Q: What does r2SCAN+rVV10 give for K5BaZrAs4 (space group Cc)?
A: The V/N is 35.3 Å³/atom.

Task: estimate the r2SCAN+rVV10 result for K6HBr3Cl2 (space group #12).
Answer: V/N 31.5 Å³/atom

Q: What does r²SCAN give for Ca3CrSe5 (space group #193)?
A: The V/N is 22.6 Å³/atom.

Q: What does r²SCAN give for AgGaSiO5 (space group #1)?
A: The V/N is 13.4 Å³/atom.

Q: What does r²SCAN give for In5AsSb4 (space group R-3m) (at 6 GPa)?
A: The V/N is 25.0 Å³/atom.

Q: What does r²SCAN give for Ca3Ni4Ge4 (space group #71)?
A: The V/N is 18.1 Å³/atom.

Q: What does MACE-MPA-0 (machine-learned potential) give for Hf3Cr2C2N3 (space group R3m)?
A: The V/N is 10.6 Å³/atom.

Task: estimate the MACE-MPA-0 (machine-learned potential) result for Ti2Cu3Ag3 (space group Pmm2) (+2.4% biaxial strain in the (001) plane).
Answer: V/N 15.8 Å³/atom

Task: estimate the LDA result for Ca4Au4Si3Ge (space group R3).
Answer: V/N 21.5 Å³/atom

Q: What does r²SCAN give for Rb3PbMg2F9 (space group #164)?
A: The V/N is 15.7 Å³/atom.

Q: What does r2SCAN+rVV10 give for GeAsS3 (space group #12)?
A: The V/N is 22.8 Å³/atom.

Task: estimate the r2SCAN+rVV10 result for Hg4SiSe6 (space group #9).
Answer: V/N 26.3 Å³/atom
In experiments on it, the volume is 25.87 Å³/atom (diffraction).

Task: estimate the r²SCAN result for a random alloy of Al0.938Mo0.062N (space group P63mc).
Answer: V/N 10.6 Å³/atom

Q: What does LDA give for ordered SrS0.5Te0.5 (space group #160)?
A: The V/N is 30.2 Å³/atom.

Task: estimate the N12 result for TaNb3As2P2 (space group Cm) (-3.6% biaxial strain in the (001) plane).
Answer: V/N 15.3 Å³/atom

Q: What does r²SCAN give for Mn2Ge (space group #194)?
A: The V/N is 14.4 Å³/atom.